Ca$_6$Ti$_5$VN$_{12}$ in Pmm2 (double counting: following, bands: pbesol, kelvin: 600) was studied in PBEsol+DMFT at 600 K, paramagnetic, where its charge gap of the paramagnetic DMFT solution equals 0.0 eV, its effective mass enhancement from dynamical mean-field theory equals 1.56, its Sommerfeld coefficient γ per formula unit from DMFT equals 9.1 mJ/(mol K²), its largest long-lived local moment along one axis in paramagnetic DMFT equals 0.46 μB and its largest equal-time local moment along one axis in DMFT equals 1.65 μB. Within r2SCAN+DMFT at 600 K with a fixed double counting, paramagnetic, Fe$_3$B$_2$ in P4/mbm is found to have a charge gap of the paramagnetic DMFT solution of 0.0 eV, a largest equal-time local moment along one axis in DMFT of 2.05 μB and a largest long-lived local moment along one axis in paramagnetic DMFT of 1.14 μB. Mn2O(PO4) in C2/c (double counting: following, bands: pbesol, kelvin: 600) was studied in PBEsol+DMFT at 600 K with no U on the anions, paramagnetic, where its charge gap of the paramagnetic DMFT solution equals 1.85 eV, its largest long-lived local moment along one axis in paramagnetic DMFT equals 4.79 μB and its largest equal-time local moment along one axis in DMFT equals 4.81 μB. Within PBEsol+DMFT at 600 K with a fixed double counting, paramagnetic, TiC$_6$ in R$\bar{3}$m (double counting: fixed, bands: pbesol, kelvin: 600) is found to have a charge gap of the paramagnetic DMFT solution of 0.0 eV, an effective mass enhancement from dynamical mean-field theory of 3.41, a Sommerfeld coefficient γ per formula unit from DMFT of 34.1 mJ/(mol K²), a largest long-lived local moment along one axis in paramagnetic DMFT of 1.06 μB and a largest equal-time local moment along one axis in DMFT of 1.76 μB. ScCr2Si2 in I4/mmm (double counting: fixed, bands: pbesol, kelvin: 600) was studied in PBEsol+DMFT at 600 K with a fixed double counting, paramagnetic, where its charge gap of the paramagnetic DMFT solution equals 0.0 eV, its effective mass enhancement from dynamical mean-field theory equals 2.91, its Sommerfeld coefficient γ per formula unit from DMFT equals 55.4 mJ/(mol K²), its DMFT persistent local moment equals 1.59 μB and its DMFT instantaneous local magnetic moment equals 2.53 μB. Within r2SCAN+DMFT at 600 K with a fixed double counting, paramagnetic, HfCoGe2 in Pbam (double counting: fixed, bands: r2scan, kelvin: 600) is found to have a charge gap of the paramagnetic DMFT solution of 0.0 eV, an effective mass enhancement from dynamical mean-field theory of 1.30, a Sommerfeld coefficient γ per formula unit from DMFT of 8.9 mJ/(mol K²), a largest long-lived local moment along one axis in paramagnetic DMFT of 0.25 μB and a largest equal-time local moment along one axis in DMFT of 1.41 μB. NaNi$_4$P$_3$ in P4/mmm was studied in PBEsol+DMFT at 600 K with a fixed double counting, paramagnetic, where its charge gap of the paramagnetic DMFT solution equals 0.0 eV, its effective mass enhancement from dynamical mean-field theory equals 1.28, its Sommerfeld coefficient γ per formula unit from DMFT equals 13.3 mJ/(mol K²), its largest equal-time local moment along one axis in DMFT equals 1.00 μB and its largest long-lived local moment along one axis in paramagnetic DMFT equals 0.07 μB. KVTe$_2$ in Cmcm (double counting: fixed, bands: r2scan, kelvin: 600) was studied in r2SCAN+DMFT at 600 K with a fixed double counting, paramagnetic, where its charge gap of the paramagnetic DMFT solution equals 0.0 eV, its largest long-lived local moment along one axis in paramagnetic DMFT equals 2.28 μB and its largest equal-time local moment along one axis in DMFT equals 2.60 μB. Within r2SCAN+DMFT at 600 K with a fixed double counting, paramagnetic, TiMn in Pm$\bar{3}$m (double counting: fixed, bands: r2scan, kelvin: 600) is found to have a charge gap of the paramagnetic DMFT solution of 0.0 eV, an effective mass enhancement from dynamical mean-field theory of 1.42, a Sommerfeld coefficient γ per formula unit from DMFT of 8.7 mJ/(mol K²), a largest long-lived local moment along one axis in paramagnetic DMFT of 0.49 μB and a largest equal-time local moment along one axis in DMFT of 1.94 μB. ZrTi$_2$C$_3$ in P$\bar{3}$m1 was studied in PBEsol+DMFT at 600 K with a fixed double counting, paramagnetic, where its charge gap of the paramagnetic DMFT solution equals 0.0 eV, its effective mass enhancement from dynamical mean-field theory equals 1.03, its Sommerfeld coefficient γ per formula unit from DMFT equals 2.2 mJ/(mol K²), its largest equal-time local moment along one axis in DMFT equals 1.48 μB and its largest long-lived local moment along one axis in paramagnetic DMFT equals 0.03 μB. ScCoPdSn in P4/nmm (double counting: fixed, bands: pbesol, kelvin: 600) was studied in PBEsol+DMFT at 600 K with a fixed double counting, paramagnetic, where its charge gap of the paramagnetic DMFT solution equals 0.0 eV, its effective mass enhancement from dynamical mean-field theory equals 2.19, its Sommerfeld coefficient γ per formula unit from DMFT equals 20.2 mJ/(mol K²), its largest long-lived local moment along one axis in paramagnetic DMFT equals 0.73 μB and its largest equal-time local moment along one axis in DMFT equals 1.50 μB. AlIr$_2$O$_6$ in P321 (double counting: following, kelvin: 600) was studied in r2SCAN+DMFT at 600 K, paramagnetic, where its charge gap of the paramagnetic DMFT solution equals 0.0 eV. Within r2SCAN+DMFT at 600 K with a fixed double counting, paramagnetic, BaCo$_2$Al$_9$ in P6/mmm is found to have a charge gap of the paramagnetic DMFT solution of 0.0 eV, an effective mass enhancement from dynamical mean-field theory of 1.06, a largest equal-time local moment along one axis in DMFT of 1.25 μB and a largest long-lived local moment along one axis in paramagnetic DMFT of 0.00 μB. Measurements on it find a band gap of 0 eV (hexagonal BaFe2Al9 type, metallic, no gap). FeRu$_3$ in Pm$\bar{3}$m (double counting: fixed, bands: pbesol, kelvin: 600) was studied in PBEsol+DMFT at 600 K with a fixed double counting, paramagnetic, where its charge gap of the paramagnetic DMFT solution equals 0.0 eV, its effective mass enhancement from dynamical mean-field theory equals 1.63, its Sommerfeld coefficient γ per formula unit from DMFT equals 20.0 mJ/(mol K²), its largest long-lived local moment along one axis in paramagnetic DMFT equals 0.95 μB and its largest equal-time local moment along one axis in DMFT equals 2.10 μB. Y$_{12}$Fe$_5$Pb in Immm (double counting: fixed, bands: r2scan, kelvin: 600) was studied in r2SCAN+DMFT at 600 K with a fixed double counting, paramagnetic, where its charge gap of the paramagnetic DMFT solution equals 0.0 eV. Within r2SCAN+DMFT at 600 K with a fixed double counting, paramagnetic, FePd2Pt in P4/mmm (double counting: fixed, bands: r2scan, kelvin: 600) is found to have a charge gap of the paramagnetic DMFT solution of 0.0 eV, a largest long-lived local moment along one axis in paramagnetic DMFT of 2.95 μB and a largest equal-time local moment along one axis in DMFT of 3.08 μB. Within PBEsol+DMFT at 600 K with a fixed double counting, paramagnetic, NiPt5Sb in P4/mmm is found to have a charge gap of the paramagnetic DMFT solution of 0.0 eV, an effective mass enhancement from dynamical mean-field theory of 1.40, a Sommerfeld coefficient γ per formula unit from DMFT of 20.9 mJ/(mol K²), a largest equal-time local moment along one axis in DMFT of 1.07 μB and a largest long-lived local moment along one axis in paramagnetic DMFT of 0.50 μB. Within r2SCAN+DMFT at 600 K with a fixed double counting, paramagnetic, Cr2N in P-31m (double counting: fixed, bands: r2scan, kelvin: 600) is found to have a charge gap of the paramagnetic DMFT solution of 0.0 eV, a largest long-lived local moment along one axis in paramagnetic DMFT of 0.68 μB and a largest equal-time local moment along one axis in DMFT of 2.14 μB. Experiment gives Cr2N (P-31m) a band gap of 0 eV (metallic, no gap). Li$_2$VN$_2$ in P4$_2$/nmc (double counting: fixed, bands: pbesol, kelvin: 600) was studied in PBEsol+DMFT at 600 K with a fixed double counting, paramagnetic, where its charge gap of the paramagnetic DMFT solution equals 0.0 eV, its effective mass enhancement from dynamical mean-field theory equals 1.69, its Sommerfeld coefficient γ per formula unit from DMFT equals 19.7 mJ/(mol K²), its largest long-lived local moment along one axis in paramagnetic DMFT equals 0.54 μB and its largest equal-time local moment along one axis in DMFT equals 1.71 μB. Ba$_2$V$_5$As$_5$ in I4/m (double counting: fixed, bands: pbesol, kelvin: 600) was studied in PBEsol+DMFT at 600 K with a fixed double counting, paramagnetic, where its charge gap of the paramagnetic DMFT solution equals 0.0 eV, its effective mass enhancement from dynamical mean-field theory equals 1.46, its Sommerfeld coefficient γ per formula unit from DMFT equals 29.7 mJ/(mol K²), its largest long-lived local moment along one axis in paramagnetic DMFT equals 0.48 μB and its largest equal-time local moment along one axis in DMFT equals 1.94 μB. Within PBEsol+DMFT at 600 K with a fixed double counting, paramagnetic, Ti$_2$NbAl$_5$ in I4/mmm is found to have a charge gap of the paramagnetic DMFT solution of 0.0 eV, an effective mass enhancement from dynamical mean-field theory of 1.19, a Sommerfeld coefficient γ per formula unit from DMFT of 15.0 mJ/(mol K²), a largest equal-time local moment along one axis in DMFT of 1.71 μB and a largest long-lived local moment along one axis in paramagnetic DMFT of 0.23 μB. CrNiP in Pnma (u: 6.4, j: 0.35, double counting: fixed, bands: pbesol, kelvin: 600) was studied in PBEsol+DMFT at 600 K with U = 6.4 eV, J = 0.35 eV and a fixed double counting, paramagnetic, where its charge gap of the paramagnetic DMFT solution equals 0.0 eV, its effective mass enhancement from dynamical mean-field theory equals 1.63, its Sommerfeld coefficient γ per formula unit from DMFT equals 19.9 mJ/(mol K²), its largest long-lived local moment along one axis in paramagnetic DMFT equals 0.80 μB and its largest equal-time local moment along one axis in DMFT equals 1.98 μB. MnPd$_4$Ag in P4/mmm (double counting: fixed, bands: r2scan, kelvin: 600) was studied in r2SCAN+DMFT at 600 K with a fixed double counting, paramagnetic, where its charge gap of the paramagnetic DMFT solution equals 0.0 eV, its largest long-lived local moment along one axis in paramagnetic DMFT equals 4.15 μB and its largest equal-time local moment along one axis in DMFT equals 4.23 μB. Within r2SCAN+DMFT at 600 K, paramagnetic, Rh$_3$V$_2$O$_{10}$ in P4$_2$/mnm is found to have a charge gap of the paramagnetic DMFT solution of 0.0 eV.